Calculated properties

YIn(BO3)2 (R-3)
functional: r²SCAN
energy above hull: 15 meV/atom
cohesive energy: 6.41 eV/atom
density: 4.77 g/cm³

Li3TbEr2Se6 (C2/m, #12)
functional: r²SCAN
nearest neighbours (Li–Se): 2.81 Å
nearest neighbours (Er–Se): 2.83 Å
nearest neighbours (Tb–Se): 2.86 Å

Rb4H4TeS3 (P1, #1), lattice fixed to that of K4H4TeS3
functional: GGA-PBEsol
lowest optical phonon at the zone centre (negative if imaginary): 34.79 cm⁻¹

C4H18CaCl2O8 (C2/c, #15)
functional: r2SCAN+rVV10
electron mass (along [10−1]): 0.58 m_e
electron mass (at 18° from [101]): 0.86 m_e
electron mass (along b): 0.90 m_e

RuIn32As7P24(101) (P1, #1)
functional: r2SCAN+rVV10
surface energy: 0.77 J/m2

Rb5KAt6 (C2/m, #12)
functional: r2SCAN+rVV10
electrons per atom (filled shells, Rb 4p): 6.0
band centre from the valence band top (filled shells, Rb 4p): -9.81 eV
electrons per atom (filled shells, K 3p): 6.0
band centre from the valence band top (filled shells, K 3p): -12.66 eV
electrons per atom (filled shells, At 6p): 5.7
band centre from the valence band top (filled shells, At 6p): -0.52 eV

RbPbTiCl6 (P1, #1)
functional: r2SCAN+U+rVV10
Curie Weiss temperature: -0.26 K

ordered MgSe0.5S0.5 (I-42d, #122), electron transport
functional: HSE06 + SOC
highest power factor over relaxation time (with a coefficient of at least 100 microvolt per K, 600 K): 5.5 ×10¹⁰ W/(m K² s)
highest power factor over relaxation time (with a coefficient of at least 100 microvolt per K, 900 K): 19 ×10¹⁰ W/(m K² s)

Ti4RuPd (P4/mmm, #123), (001) plane strained biaxially by -2%
functional: HSE
lowest optical phonon at the zone centre (negative if imaginary): 105.1 cm⁻¹

bixbyite In2O3, complex of a Zr atom occupying an In lattice site and an In vacancy defect
functional: HSE
net spin moment (charge -2): 0 μB

Sc3RhPt2 (Cmmm, #65)
functional: r²SCAN
mean Bader charge (Sc): 1.65 e
mean Bader charge (Rh): -1.48 e
mean Bader charge (Pt): -1.73 e

AgNiCrF6 (P-31c, #163)
functional: r2SCAN+U
theoretical band gap: 3.02 eV

RbTl3Br4 (Cmmm, #65)
functional: r2SCAN+rVV10
volume: 37.0 Å³/atom

Si2SeS3 (Cm), interstitial H, in the growth that favours it most
functional: r2SCAN+rVV10 with HSE06 band edges
formation energy with Fermi level at valence band top (charge +1): 0.26 eV
formation energy with Fermi level at valence band top (charge 0): 2.70 eV
formation energy with Fermi level at valence band top (charge -1): 4.23 eV

NbPdZn2 (P4/mmm)
functional: r²SCAN
wavelength (dip in reflectance): 520 nm
reflectance (dip in reflectance): 41 %

CuAuSe4 (P21/m)
functional: r²SCAN
electronic permittivity: 16.1
ionic permittivity: 1.64
refractive index: 4.01
birefringence: 0.906
reflectance below the gap: 0.361
electronic polarisability: 27.0 Å³ per formula unit

Ag2In2Se3S (C2, #5), In-on-Ag antisite defect, growth conditions most conducive to defect formation
functional: r2SCAN+rVV10 with HSE06 band edges
remark: further charges may be stable
formation energy with Fermi level in mid gap: 0.66 eV

Fe5Co2 (I4/mmm, #139)
functional: r²SCAN
remark: metallic, and in good metals electrons carry most of the heat
bulk over shear modulus: 1.91
longitudinal sound speed: 6.35 km/s
transverse sound speed: 3.53 km/s
mean sound speed: 3.93 km/s
Debye temperature: 518 K
minimum lattice thermal conductivity: 1.5 W/(m K)

γ-Si3N4, uniaxially strained by +1.6% along [001]
functional: GGA-PBEsol
lowest optical phonon at the zone centre (negative if imaginary): 302.4 cm⁻¹
mean lattice thermal conductivity at 300 K: 107.8 W/(m K)
lattice thermal conductivity across the c axis at 300 K: 109.6 W/(m K)
lattice thermal conductivity along the c axis at 300 K: 104.2 W/(m K)
mean lattice thermal conductivity at 300 K with a single isotope of each element: 110.8 W/(m K)
measured: unstrained Si3N4 (P63/m): thermal conductivity 69 W/(m K) (in the basal plane, 300 K); unstrained Si3N4 (phase not stated): thermal conductivity 19 W/(m K) (ceramic, hot pressed); unstrained Si3N4 (β, P63/m): thermal conductivity 180 W/(m K) (single crystal, along c, single grain within a sintered ceramic, thermoreflectance microscopy)

orthorhombic SrCaSn(001)/rhombohedral CaCO3(10-14)
functional: r2SCAN+rVV10 with HSE06 band edges
valence offset (film less substrate): 5.99 eV
conduction offset (film less substrate): -0.527 eV

AgCuCdGeSe4 (I-4, #82), In atom occupying a Cd lattice site, growth conditions most conducive to defect formation
functional: r2SCAN+rVV10 with HSE06 band edges
formation energy with Fermi level at valence band top (charge +1): -0.16 eV
formation energy with Fermi level at valence band top (charge 0): 0.65 eV

La2Cu2Ga3 (C2/m)
functional: r²SCAN
absorption of a small sphere in water (400 to 700 nm): 16 μm²/μm³
absorption of a small sphere in water (700 to 1350 nm): 5.0 μm²/μm³

MgGa2Se2Te2 (C2, #5)
functional: BEEF-vdW
formation energy: -0.65 eV/atom

Ca3MgAl3Ge2 (P-62m, #189)
functional: r²SCAN
permittivity at 633 nm (ε1): 0.97
permittivity at 633 nm (ε2): 28